Calculated properties

| Crystal | Symmetry | Theory | Result | experiment |
|---|---|---|---|---|
| TlBiTe<sub>2</sub> | R-3m | r2SCAN+rVV10 | calculated direct band gap 0.55 eV | - |
| BeCN2 | Fdd2 | r2SCAN meta-GGA | calculated direct band gap 5.63 eV | - |
| Hg<sub>2</sub>GeSe<sub>4</sub> | I-4 | HSE06 hybrid DFT | calculated direct band gap 1.26 eV | band gap = 1.17 eV (low-temperature tetragonal) |
| VNiTl2Cl6 | Fm-3m, #225 | HSE06 hybrid DFT | calculated direct band gap 3.32 eV | - |
| Li<sub>4</sub>ZnF<sub>6</sub> | C2 | HSE06 hybrid DFT | calculated direct band gap 8.79 eV | - |
| LiBeSb | P6<sub>3</sub>mc | r2SCANh | calculated direct band gap 1.86 eV; D<sub>calc</sub> 4.53 g/cc; energy above the lowest-energy combination of other phases 15 meV atom⁻¹ | - |
| PaNSe | P4/nmm | HSE06 hybrid DFT | calculated direct band gap 0.39 eV | - |
| Rb(AsF<sub>3</sub>)(BF<sub>4</sub>) | R3 | HSE06 hybrid DFT | calculated direct band gap 8.12 eV | - |
| SbI3 | P21/c | r2SCAN+D4 | calculated direct band gap 2.58 eV | SbI3 (R-3): band gap = 2.3 eV |
| MgVO<sub>3</sub> | Cmcm | r2SCAN+rVV10 | calculated direct band gap 1.91 eV | - |
| Cs2LiAlF6 | P-3m1 | HSE06 hybrid DFT | calculated direct band gap 9.12 eV; D<sub>calc</sub> 4.02 g/cc; energy above the lowest-energy combination of other phases -14 meV atom⁻¹ | - |
| elpasolite Cs<sub>2</sub>LiLaBr<sub>6</sub> | Fm-3m | HSE06 hybrid DFT | calculated direct band gap 5.32 eV | - |
| Ba<sub>3</sub>Mg<sub>2</sub>Sb<sub>2</sub>Te<sub>2</sub> | R-3m | HSE06 hybrid DFT | calculated direct band gap 2.15 eV; D<sub>calc</sub> 4.74 g/cc; energy above the lowest-energy combination of other phases 6 meV atom⁻¹ | - |
| CaMn<sub>2</sub>P<sub>2</sub> | P-3m1 | HSE06 hybrid DFT | calculated direct band gap 2.09 eV | - |
| TiGe<sub>2</sub>O<sub>6</sub> | R3 | HSE06 hybrid DFT | calculated direct band gap 4.52 eV | - |
| defect chalcopyrite ZnGa2Te4 | I-4 | HSE06 hybrid DFT | calculated direct band gap 1.94 eV | band gap = 1.35 eV (defect chalcopyrite, 298 K, structure uncertain) |
| WSe3Br6 | P-1 | HSE06 hybrid DFT | calculated direct band gap 0.48 eV | - |
| TaIrGe | F-43m | HSE06 hybrid DFT | calculated direct band gap 2.48 eV | - |
| LiMnAs | P4/nmm | HSE06 hybrid DFT | calculated direct band gap 1.82 eV | - |
| PbO<sub>2</sub> | P-3m1 | r2SCAN+rVV10 | calculated direct band gap 0.61 eV | - |
| RbLuS2 | R-3m | r2SCAN meta-GGA | calculated direct band gap 3.49 eV | - |
| Li<sub>3</sub>RuO<sub>4</sub> | I-43m | HSE06 hybrid DFT | calculated direct band gap 2.79 eV | - |
| Li<sub>2</sub>Cd<sub>3</sub>SiAs<sub>4</sub> | I-42m | HSE06 hybrid DFT | calculated direct band gap 1.09 eV | - |
| WMoSe4 | P-6m2 | HSE06+D3 | calculated direct band gap 1.93 eV; calculated band gap with SOC 1.36 eV; D<sub>calc</sub> 7.98 g/cc; energy above the lowest-energy combination of other phases 52 meV atom⁻¹ | Mo0.5W0.5Se2 (monolayer, P63/mmc): optical gap = 1.57 eV (monolayer, 300 K, photoluminescence); WMoSe4 (alloy, P63/mmc): smallest direct gap = 1.6 eV (80 K, reflectance) |